When B-V2O5 (C2/c) is calculated with SCAN+rVV10, the calculated widest gap near the Fermi level is 1.625 eV and the calculated gap between filled and empty levels is 1.625 eV. As measured, V2O5 (Pmmn) has an optical gap of 2.31 eV (powder, diffuse reflectance). We ran HSE06 on HfRuSi (P-6m2) and found that its calculated band gap is 0.0 eV. We ran r2SCAN on tetragonal Cu2InBS4 (No. 82) (600 K) and found that its median free path (heat carriers) is 29 nm, its median speed (heat carriers) is 2.5 km/s and its median lifetime (heat carriers) is 9.8 ps. We ran r2SCAN on a (10-2)-oriented surface of monoclinic hafnium selenite (No. 14) (half a layer of HfSe2 termination above O) and found that its surface energy is 0.6 J/m2. We ran r2SCAN+rVV10 with HSE06 band edges on Se_i in tetragonal AgIn5Se8 (No. 111) (in the growth limit that most favours this defect) (remark: further charges may be stable) and found that its formation energy with Fermi level at valence band top (charge +2) is 0.65 eV and its formation energy with Fermi level at valence band top (charge 0) is 1.32 eV. When tetragonal Y2AgAu (No. 123) is calculated with r2SCAN, the width of hyperbolic range is 0.00 eV and the mean interband ε2 from 800 to 2500 nm is 29. When tetragonal Hf3ZrFe4 (No. 123) is calculated with r2SCAN, the log moment slope with log volume is 4.88 and the hydrostatic bulk modulus is 145 GPa. When I4/mmm Ba4As2O(001) on Fm-3m NaI(100) is calculated with r2SCAN+rVV10 with HSE06 band edges, the valence offset (film less substrate) is 1.27 eV and the conduction offset (film less substrate) is -2.06 eV. When tetragonal NaTl2MnCl6 (No. 87) is calculated with r2SCAN+U+rVV10 shifted to the HSE06 gap, the calculated onset above band gap is 0.10 eV, the onset of direct absorption at 10 per μm is 2.84 eV, the direct absorption at 589 nm is 2.6 per μm and the efficiency of an ideal solar cell 0.5 μm thick by direct absorption is 25.0 %. We ran r2SCAN+rVV10 with HSE06 band edges on Fm-3m SrO(100) on R-3 CaSnF6(11-20) and found that its valence offset (film less substrate) is 6.38 eV and its conduction offset (film less substrate) is 3.19 eV. When monoclinic Ta2Mo4Ga3C3 (No. 15) is calculated with r2SCAN, the volume is 14 Å³/atom. We ran r2SCAN on Ti2RhIr (Cmmm) and found that its resistivity times mean free path along worst axis is 8.42 ×10⁻¹⁶ Ω m². We ran r2SCAN on tetragonal NbRh2Zn (No. 139) (under +3.6% shear between [001] and [110]) and found that its calculated band gap is 0.0 eV. When rhombohedral V2WB6 (No. 166) is calculated with rMS-RPBEl, the density of states within about 0.2 eV of the Fermi level is 0.430 states/eV per atom. We ran SG4 on hexagonal Lu2Ni2GeSi (No. 187) and found that its volume is 16 Å³/atom. We ran r2SCAN on orthorhombic Mg2Au3Zn2 (No. 65) and found that its width of hyperbolic range is 0.00 eV and its mean interband ε2 from 800 to 2500 nm is 38. We ran r2SCAN on Ba2Zn3 (Cmce) and found that its mean Bader basin volume (Ba) is 30.7 Å³ and its mean Bader basin volume (Zn) is 26.5 Å³. We ran HSE06+SOC on p-type carriers in triclinic PtSi3P2 (No. 1) and found that its highest power factor over relaxation time (300 K) is 10 ×10¹⁰ W/(m K² s), its highest power factor over relaxation time (600 K) is 29 ×10¹⁰ W/(m K² s) and its highest power factor over relaxation time (900 K) is 48 ×10¹⁰ W/(m K² s). When tetragonal AgCu3Ga3 (No. 107) (constrained to the AgCu3Al3 lattice) is calculated with r2SCAN+SOC, the calculated band gap is 0.0 eV. When monoclinic K3NaU2S6 (No. 12) is calculated with r2SCAN+rVV10, the spin polarisation of current is 100 %. We ran r2SCAN on tetragonal Ag2CuNTe4 (No. 121) and found that its density of states within about 0.4 eV of the Fermi level is 0.621 states/eV per atom and its energy relative to the I-4 order is 62.08 meV/atom. When the interface between platinum(111) and zinc tungstate (010) (wolframite structure) is calculated with r2SCAN+rVV10, the spacing is 2.22 Å. We ran r2SCAN+U on Mg2WMoO6 (P1) and found that its hole mass (at 4° from [10−1]) is 1.7 m_e, its hole mass (at 11° from the normal to the ac plane) is 15 m_e and its hole mass (at 10° from [101]) is 40 m_e. We ran r2SCAN with HSE06 band edges on Ga on N's site in Ga7BN8 (Cm) (site 4b at 0.08 0.28 0.53) (remark: further charges may be stable) and found that its transition level above valence band (+4/+3) is 1.06 eV, its transition level below conduction band (+4/+3) is 2.33 eV, its transition level above valence band (+3/+2) is 1.32 eV, its transition level below conduction band (+3/+2) is 2.08 eV, its transition level above valence band (+2/+1) is 1.74 eV and its transition level below conduction band (+2/+1) is 1.66 eV. We ran r2SCAN on monoclinic Sr3Ga4Si2 (No. 12) and found that its elastic constant (C11) is 97.1 GPa, its elastic constant (C12) is 23.8 GPa, its elastic constant (C13) is 27.9 GPa, its elastic constant (C22) is 143 GPa, its elastic constant (C23) is 28.3 GPa and its elastic constant (C33) is 113 GPa. When a neutral Fe-on-Ge antisite in Fe6CoGe (P4/mmm) (32-atom cell) is calculated with PBEsol+DMFT, the largest lasting moment of a d shell in the paramagnet is 2.120 μB and the largest instantaneous moment of a d shell is 2.481 μB. We ran r2SCAN on ZrTiCo (P4/nmm) and found that its states at the Fermi level is 0.85 per eV per atom. When hexagonal Sc6ZnBi2 (No. 189) is calculated with r2SCAN, the net magnetic moment is 0.7 μB/atom. We ran r2SCAN on cubic V3Zn2N (No. 213) and found that its colour CIELAB (L*) is 77, its colour CIELAB (a*) is 2, its colour CIELAB (b*) is 0.00 and its colour CIELAB (C*) is 2. When CeAuIn (P-62m) is calculated with r2SCAN, the electrons per atom (filled shells, Ce 5d) is 2.1, the band centre from the Fermi level (filled shells, Ce 5d) is -2.45 eV, the electrons per atom (filled shells, Ce 4f) is 1.2, the band centre from the Fermi level (filled shells, Ce 4f) is -0.36 eV, the electrons per atom (filled shells, Au 5d) is 9.5 and the band centre from the Fermi level (filled shells, Au 5d) is -5.14 eV. We ran r2SCAN with HSE06 band edges on Ba_Rb in triclinic Rb2Li2SiO4 (No. 2) (Wyckoff position 2i (0.29, 0.73, 0.02), at the chemical potential limit that most favours the defect) (remark: further charges may be stable) and found that its formation energy with Fermi level in mid gap is -0.48 eV. We ran r2SCAN+U on Ca2V3O8 (P63) (at 300 K) and found that its lattice thermal conductivity is 3.0 W/(m K), its isotopically pure lattice thermal conductivity is 3.0 W/(m K), its lattice thermal conductivity in 100 nm grains is 2.6 W/(m K), its lattice thermal diffusivity is 1.2 mm²/s, its isochoric heat capacity is 2.54 MJ/(m³ K) and its heat capacity weighted anharmonic linewidth percent of frequency is 5.0.